{"compound": "hexagonal TaB₂", "method": "GGA-PBE", "remark": "without LO-TO splitting", "top optical phonon [cm-1]": 791}
{"compound": "wurtzite GaP", "method": "GGA-PBE", "calculated smallest direct gap [eV]": 1.395, "measured": "GaP (P63mc): band gap 2.19 eV (nanostructure, film, 10 K, photoluminescence excitation)"}
{"compound": "Ta", "space_group": "Im3̄m", "system": "+1% biaxial strain parallel to (001), zero out-of-plane strain", "method": "r2SCAN meta-GGA", "resistivity from phonons at 300 K (in the basal plane) [μΩ cm]": 15.76, "resistivity from phonons at 300 K (along c) [μΩ cm]": 15.46, "electron-phonon coupling constant λ": 1.062, "electrons' mean free path at 300 K [nm]": 3.147, "measured": "unstrained Ta (Im-3m): resistivity 12.5 μΩ cm, resistivity 13.4 μΩ cm (293 K), electron–phonon coupling constant 0.69 (empirical, from tunnelling, Tc and specific heat)"}
{"compound": "titanium vanadium niobium silicide (TiV₂NbSi₈)", "space_group": "Pmm2", "method": "GGA-PBEsol", "density of states within about 0.4 eV of the Fermi level [states/eV per atom]": 0.528}